DFT results

HfVZrCrN4 in Pmm2 by r2SCAN+SOC → magnetic moment per atom 0.59 μ_B/atom
La4As2PTe in P2/m by r2SCAN+rVV10 → 46 component of the elastic stiffness tensor in Voigt notation 21.4 GPa
Ce3Pa2PuN6 in C2/m by r2SCAN → magnitude of the Ce spin magnetic moment with spin-orbit coupling 0.62 μ_B, magnitude of the Pu spin magnetic moment with spin-orbit coupling 4.04 μ_B
SrCu2GeS4(10-10) in P3_221, S-terminated, with S and Sr beneath by r2SCAN → position of filled surface states above the valence band edge 0.29 eV, unoccupied surface-state position below the conduction band edge 0.14 eV, average surface stress (f_xx + f_yy)/2 (positive in tension) 0.1 N/m
InGaAs2 in R-3m by RPA@r2SCAN → ΔE relative to the P4/mmm configuration -31.02 meV/atom
ScPaS3 in Cmcm by r2SCAN → Sc–S nearest-neighbor distance 2.52 angstrom, Pa–S nearest-neighbor distance 2.78 angstrom
Os(0001)/monolayer BiOI contact by r2SCAN+rVV10 with HSE06 band edges (remark: this method failed a lab check: a barrier's change between two contacts, against spectra) → Schottky barrier to the valence band 2.563 eV
Na2Ba6Mn2Ru2O17 in P6_3/mmc by r2SCAN+U → average volume per atom 15.0 A^3/atom; vs expt.: volume = 15.00 Å³/atom (diffraction)
HfVSi2O7 in C2, pressurized to 1.5 GPa by r2SCAN → magnetic moment per atom 0.27 μ_B/atom
Zn2CoSn in P6_3/mmc by MACE-MPA-0 (machine-learned potential) (remark: without LO-TO splitting) → highest phonon wavenumber at q = 0 (without LO–TO splitting) 239 1/cm
CuBC4N4 in P-43m, -1.5% uniaxial strain along [001] by HSE06 → lowest ω_opt(Γ) (< 0 if imaginary) 88.27 1/cm
WMoTe3Se in P3m1, 600 K by r2SCAN+rVV10 → κ_lat (a axis) 15 W/mK, lattice thermal conductivity κ_l in the b direction 15 W/mK, κ_lat (c axis) 0.54 W/mK